{"formula": "cubic Ca(100) grown on orthorhombic AgCuS(010), fit 3", "xc": "r2SCAN+rVV10", "minimum distance across the interface d_min [Å]": 2.73, "interfacial dipole [eV]": -1.77}
{"formula": "chromatite (calcium chromate)", "xc": "r2SCAN", "valence-band hole effective mass within the ab plane [m_0]": 3.9, "hole eff. mass (c direction) [m_0]": 9.7}
{"formula": "Ge₂As₂O₇", "sg": "P-1", "xc": "r2SCAN shifted to the HSE06 gap", "direct optical absorption onset E_onset at 1 μm⁻¹ [eV]": 5.39, "calculated energy difference ΔE (absorption onset minus band gap) [eV]": 0.14, "direct optical absorption onset E_onset at 10 μm⁻¹ [eV]": 5.58, "589 nm absorption coefficient due to k-conserving transitions [per μm]": 0.00, "photovoltaic efficiency limit of a 0.5 μm film from direct optical transitions [%]": 0.0}
{"formula": "Ca₂Ru₂O₇", "sg": "Fd-3m", "xc": "r2SCAN", "mean Ru spin moment together with the spin it induces in its surroundings [μ_B]": 2.51}
{"formula": "amorphous Ta58Mg24Al10Si8 oxide", "xc": "r2SCAN+rVV10", "remark": "a learned potential made the glass", "mass per unit volume [g/cm^3]": 6.245, "elastic modulus (E) [GPa]": 96.347, "average number of nearest neighbors per cation": 5.310, "mean bond length [Å]": 1.951, "formation energy per atom [eV per atom]": -3.040}
{"formula": "orthorhombic TiP₂S₆(100) contacted by fcc Pt(100), fit 2", "xc": "r2SCAN+rVV10 with HSE06 band edges", "remark": "this method failed a lab check: a barrier's change between two metals on one substrate", "n-SBH [eV]": 0.627, "p-SBH [eV]": 1.70}
{"formula": "interface of InP with In₀.₃₇₅Al₀.₆₂₅P₀.₅Sb₀.₅ grown on InP(001)", "xc": "HSE06 + SOC", "conduction band offset of In₀.₃₇₅Al₀.₆₂₅P₀.₅Sb₀.₅ with respect to InP [eV]": 0.606, "valence band offset of InP with respect to In₀.₃₇₅Al₀.₆₂₅P₀.₅Sb₀.₅ [eV]": -0.593, "calculated bandgap of InP [eV]": 1.384, "calculated bandgap of In₀.₃₇₅Al₀.₆₂₅P₀.₅Sb₀.₅ [eV]": 1.397}
{"formula": "Sm₂Mn₃Sb₄S₁₂", "sg": "C2/m", "measured": "volume = 22.05 Å³/atom (293 K, diffraction)", "xc": "r2SCAN+D3", "remark": "D3 may have made this false", "average volume per atom [Å3/atom]": 21.5}
{"formula": "Mg4In", "sg": "I4/m", "xc": "r2SCAN", "small-sphere absorption in water over the 400–700 nm range [μm²/μm³]": 5.3, "small-sphere absorption in water over the 700–1350 nm range [μm²/μm³]": 1.5}
{"formula": "Sr₂MgAu₄Zn₃", "sg": "P-4m2", "xc": "r2SCAN", "average volume per atom [Å3/atom]": 21.8}
{"formula": "SmAlO3", "sg": "Pnma", "xc": "HSE06", "remark": "4f levels left out", "calculated E_g^dir [eV]": 6.21}
{"formula": "Ta2Si", "sg": "I4/mcm", "case": "+1.2% uniaxial strain along [100]", "xc": "MACE-MPA-0 (machine-learned potential)", "average volume per atom [Å3/atom]": 16.3}
{"formula": "BaPtAuSn2", "sg": "P4/nmm", "xc": "r2SCAN", "DOS(E_F) (with SOC) [per eV per atom]": 0.44}
{"formula": "PZT 50/50", "sg": "Cm", "case": "holes", "xc": "HSE06 + SOC", "Seebeck coefficient at 300 K and a carrier concentration of 1e+18 cm⁻³ [μV K⁻¹]": 441, "Seebeck coefficient at 300 K and a carrier concentration of 1e+19 cm⁻³ [μV K⁻¹]": 246, "Seebeck coefficient at 300 K and a carrier concentration of 1e+20 cm⁻³ [μV K⁻¹]": 88, "Seebeck coefficient at 300 K and a carrier concentration of 1e+21 cm⁻³ [μV K⁻¹]": 56}
{"formula": "SiTeS", "sg": "P21/c", "xc": "r2SCAN+rVV10", "1L electron affinity [eV]": 3.50, "monolayer thickness between outermost atomic centers [Å]": 3.83, "center-to-center distance between adjacent layers in the bulk [Å]": 6.82, "closest interlayer contact distance [Å]": 3.84}
{"formula": "Sr₃Sn₂VO₉", "sg": "C2/m", "xc": "r2SCAN+U", "average Bader volume of Sr [Å^3]": 16.2, "average Bader volume of Sn [Å^3]": 9.2, "average Bader volume of V [Å^3]": 6.8, "average Bader volume of O [Å^3]": 13.1}
{"formula": "Er(SO₄)(OH)", "sg": "P2₁/c", "xc": "r2SCAN", "remark": "4f levels left out", "∂E_g/∂p [meV/GPa]": 58.3, "calculated hydrostatic deformation potential of the gap (dE_g/dlnV) [eV]": -4.25, "calculated V(∂E_g^dir/∂V) [eV]": -4.25, "inverse volume compressibility [GPa]": 72.9}
{"formula": "orthorhombic As₂O₅(101) contacted by monoclinic Nb₂Se₃(10-1)", "xc": "r2SCAN+rVV10 with HSE06 band edges", "remark": "this method failed a lab check: a barrier's change between two metals on one substrate", "n-SBH [eV]": 1.86, "p-SBH [eV]": 1.93}
{"formula": "CuNbO₃", "sg": "C2/m", "case": "+3% biaxial strain parallel to (100)", "xc": "r2SCAN", "E(ε) − E(0) [meV per atom]": 7.086, "mean in-plane stress (negative in compression) [GPa]": 2.766}
{"formula": "Sr₃Ca₅Mn₇FeO₂₄", "sg": "Cm", "xc": "r2SCAN+U", "average volume per atom [Å3/atom]": 10.7}
{"formula": "Rh₄Zn₃Si", "sg": "R-3m", "xc": "r2SCAN", "n(Rh 4d) per atom summed over filled states": 8.6, "DOS-weighted average of E − E_F over occupied Rh 4d states [eV]": -2.53, "n(Zn 3d) per atom summed over filled states": 10, "DOS-weighted average of E − E_F over occupied Zn 3d states [eV]": -7.10, "n(Si 3p) per atom summed over filled states": 2.8, "DOS-weighted average of E − E_F over occupied Si 3p states [eV]": -4.60}
{"formula": "MgTi₂W", "sg": "P4/mmm", "xc": "r2SCAN", "reflectance at 450 nm [%]": 48, "reflectance at 550 nm [%]": 54, "reflectance at 633 nm [%]": 56, "reflectance at 650 nm [%]": 56}
{"formula": "Pd₁₃B₂", "sg": "P-1", "xc": "r2SCAN", "average Bader volume of Pd [Å^3]": 15.4, "average Bader volume of B [Å^3]": 5.4}
{"formula": "InGaAl₂P₄", "sg": "Cm", "xc": "PBE0", "calculated direct gap E_g,dir [eV]": 3.196}